| Formula | Symmetry | Functional | Result | experiment |
|---|---|---|---|---|
| rhombohedral GeSb2Te4 | - | r2SCAN and r2SCAN+rVV10 | electronic dielectric constant 43.2; n 6.57; linear birefringence 1.681; sub-bandgap reflectance 0.542; αe 48.3 Å³ per formula unit; highest infrared-active longitudinal optical mode frequency 171 cm-1 | GeSb2Te4 (amorphous): refractive index = 4.1 (film, at 650 nm) |
| Ca1 F6 Sn1 | R-3 | DFT-HSE06 | electronic dielectric constant 1.87; n 1.37; linear birefringence 0.005; sub-bandgap reflectance 0.024; αe 7.34 Å³ per formula unit | - |
| CoF2 | P42/mnm | r2SCAN+U and HSE06 | electronic dielectric constant 2.41; lattice contribution to the static dielectric constant 3.39; n 1.55; linear birefringence 0.025; sub-bandgap reflectance 0.047; αe 2.67 Å³ per formula unit | electronic permittivity = 2.25 (rutile, single crystal, in the basal plane, 300 K, infrared reflectivity), refractive index = 1.524 (at 589 nm, middle principal value) |
| InI | Cmcm | HSEsol | electronic dielectric constant 9.17 | electronic permittivity = 7.7 |
| MnInTeO6 | Pc | r2SCAN+U and HSE06 | electronic dielectric constant 4.52; lattice contribution to the static dielectric constant 8.30; n 2.13; linear birefringence 0.180; sub-bandgap reflectance 0.130; αe 13.5 Å³ per formula unit | - |
| Ba1 Ga4 O7 | C2/c | DFT-HSE06 | electronic dielectric constant 3.00; n 1.73; linear birefringence 0.039; sub-bandgap reflectance 0.072; αe 17.2 Å³ per formula unit | - |
| Ba1 Cu1 F8 Pd2 | P-1 | DFT-HSE06 | electronic dielectric constant 2.69; n 1.64; linear birefringence 0.133; sub-bandgap reflectance 0.059; αe 15.3 Å³ per formula unit | - |
| Ag2 Ba2 S2 Se1 | C2/m | r2SCAN and r2SCAN+rVV10 | electronic dielectric constant 6.14; lattice contribution to the static dielectric constant 5.68; n 2.48; linear birefringence 0.147; sub-bandgap reflectance 0.180; αe 29.5 Å³ per formula unit | - |
| Cs3 F9 Fe2 | P63/mmc | DFT-HSE06 | electronic dielectric constant 2.28; n 1.51; linear birefringence 0.010; sub-bandgap reflectance 0.041; αe 18.3 Å³ per formula unit | - |
| B2 KCl | Pm-3m | DFT-HSE06 | electronic dielectric constant 2.51; n 1.58; linear birefringence 0.000; sub-bandgap reflectance 0.051; αe 4.15 Å³ per formula unit | KCl (Fm-3m): refractive index = 1.474 (at 2700 nm); KCl (rocksalt, Fm-3m): electronic permittivity = 2.17 (long-wavelength electronic) |
| ZnS2 | Pa-3 | DFT-HSE06 | electronic dielectric constant 6.89; n 2.62; linear birefringence 0.000; sub-bandgap reflectance 0.201; αe 8.32 Å³ per formula unit | - |
| Ba3CaTiWO9 | P63mc | DFT-HSE06 | electronic dielectric constant 3.86; n 1.96; linear birefringence 0.028; sub-bandgap reflectance 0.106; αe 26.1 Å³ per formula unit | - |